Simulation summary

compound; space group; case; functional; remark; result; expt.
CaYRu4; F-43m; -; DFT-r2SCAN; -; density ρ 8.26 g cm⁻³; -
Ni3Au2Al2; R-3m; -; DFT-r2SCAN; -; "dNN(Ni–Al) 2.37 Å; dNN(Ni–Au) 2.60 Å"; -
Rb3(CO3)F; R-3c; -; DFT-r2SCAN; -; cell volume per atom 18.7 Å3/atom; volume = 18.92 Å³/atom (diffraction)
LiAg5F8; C2; -; DFT-r2SCAN; -; "E above hull 33 meV per atom; crystal binding energy relative to isolated atoms 3.13 eV per atom; density ρ 6.26 g cm⁻³"; -
CaTa2S4; Pnnm; -; DFT-r2SCAN; with spin-orbit coupling; decomposition energy (negative if stable) 43 meV per atom; -
C10H8F6N8O; Cc; -; r2SCAN+rVV10 shifted to the HSE06 gap; -; "RI at 589 nm (40° from the c axis) 1.46; refractive index at 589 nm for light polarized along b 1.78; n (λ = 589 nm, E at 38° to a) 1.83"; -
Rb2PdH6; Fm-3m; +1.6% uniaxial strain along [110], other dimensions held; M05-2X; -; calculated band gap Eg 6.67 eV; -
C6H5Cl3KNO5Ru; P-1; -; r2SCAN+rVV10 shifted to the HSE06 gap; -; "photon energy at which the direct absorption coefficient reaches 1 μm⁻¹ 3.25 eV; calculated absorption onset energy minus bandgap 0.03 eV; photon energy at which the direct absorption coefficient reaches 10 μm⁻¹ 3.32 eV; direct contribution to the absorption coefficient at 589 nm 0.00 per μm; limiting efficiency of a 0.5-micrometre-thick solar cell based on the direct absorption spectrum 2.4 %"; -
CuV3O8(110); C2/m; -; HSE06, as a correction to r2SCAN+rVV10; the crystal distorts in a learned potential; "surface IP_HSE06 7.89 eV; electron affinity χ of the lowest-energy surface calculated with HSE06 5.64 eV"; -
VRhP; Pnma; -; DFT-r2SCAN; -; "K/μ 1.82; longitudinal acoustic velocity 6.73 km s⁻¹; speed of sound (transverse waves) 3.79 km s⁻¹; mean sound velocity vm 4.21 km s⁻¹; characteristic Debye temperature Θ 530 K; κ_min 1.4 W/m·K"; -
Ba3ErRu2O9; P63/mmc; -; DFT-r2SCAN; -; "average on-site IFC (Ba) 79 N/m; average on-site IFC (Er) 267 N/m; average on-site IFC (Ru) 560 N/m; average on-site IFC (O) 172 N/m"; -
Sc8Ti; I4/mmm; -; DFT-r2SCAN; -; "abs. cross section per particle volume (small sphere in water, 400–700 nm) 22 μm²/μm³; abs. cross section per particle volume (small sphere in water, 700–1350 nm) 7.0 μm²/μm³"; -
lithium orthogermanate (Li4GeO4); Cmcm; fluorine-on-oxygen substitution, site 8f at 0 0.2 0.51, in the growth that favours it most; r2SCAN with HSE06 band edges; -; defect formation energy at mid-gap 1.16 eV; -
ordered FeSn0.5Ge0.5; P3m1; -; DFT-r2SCAN; -; E_form 0.02 eV per atom; -
CGe2Si5; I-42m; +0.75% shear strain between [110] and [001]; DFT-r2SCAN; without LO-TO splitting; highest-frequency Γ mode without LO–TO splitting 669 cm^-1; -
Y2AlSi2; Immm; -; DFT-r2SCAN; -; "upper limit of the phonon spectrum 388 cm^-1; average phonon frequency ⟨ω⟩ 214 cm^-1; first-moment Debye temperature 410 K; width of the largest phonon bandgap 8 cm^-1; ZPVE 39.8 meV per atom; specific heat cv at 298 K 0.434 J/g·K"; -
4M-yttrium fluoroselenide; -; -; DFT-r2SCAN; -; "band gap pressure coefficient -11.3 meV/GPa; calculated hydrostatic deformation potential of the gap (dE_g/dlnV) 0.83 eV; calculated derivative of the smallest direct gap with respect to ln V 0.83 eV; K 73.8 GPa"; -
crystalline Cu on amorphous ZrO2; -; -; r2SCAN with HSE06 band edges; "a learned potential made the glass; doubtful"; EF − Ev at the interface 3.486 eV; -
CaHfF6; Cmme; -; DFT-r2SCAN; -; "modulus of the hafnium nuclear quadrupole coupling e²Qq/h 1935 MHz; highest ν_NQR(Hf) 413 MHz"; -
Tl3ErBr6; C2; -; r2SCAN+rVV10 shifted to the HSE06 gap; -; "long-wavelength refractive index 1.99; optical dielectric constant 3.97; RI at 589 nm 2.07; long-wavelength Δn 0.079; birefringence value (Δn) at λ = 589 nm 0.092; Abbe value 19"; -
Zn3Al5Re4O11N5(10-11); R3m; -; DFT-r2SCAN; may be polar; surface formation energy 1.94 J m⁻²; -
Ta4SiSb2; I4/mcm; -; DFT-r2SCAN; -; "⟨q_Bader⟩(Ta) 0.73 e; ⟨q_Bader⟩(Si) -1.14 e; ⟨q_Bader⟩(Sb) -0.89 e"; -
ordered BaIn0.5Ga1.5; Cm; -; DFT-r2SCAN; -; "ε2^inter(3 eV) 17; ε2^inter(5 eV) 4.2"; -
Sc4PdZn2In; R-3m; -; DFT-r2SCAN; -; "number of electrons in occupied 5s states per In atom 1.3; EF-referenced center of mass of the occupied In 5s partial DOS -6.15 eV; number of electrons in occupied 5p states per In atom 3.0; EF-referenced center of mass of the occupied In 5p partial DOS -2.43 eV"; -